montebrasite (LiAl(PO4)(OH)); PBE+D3; V/N 9.0 Å³/atom [measured: volume = 8.90 Å³/atom (diffraction)]
Na3In3TeS8 [#166]; r²SCAN shifted to the HSE06 gap; calculated energy difference ΔE (absorption onset minus band gap) 0.47 eV; energy at which direct absorption first reaches 10 per micrometre 2.50 eV; direct absorption coefficient at 589 nm 0.00 per μm; ideal solar cell efficiency for a 0.5 μm thick absorber with direct absorption only 11.7 %
Sr2CuAgF8 [Fmmm]; LDA; magnetic moment per atom 0.08 μB/atom
Cs5Tl9 [P-62m]; HSE06; calculated band gap Eg 0.00 eV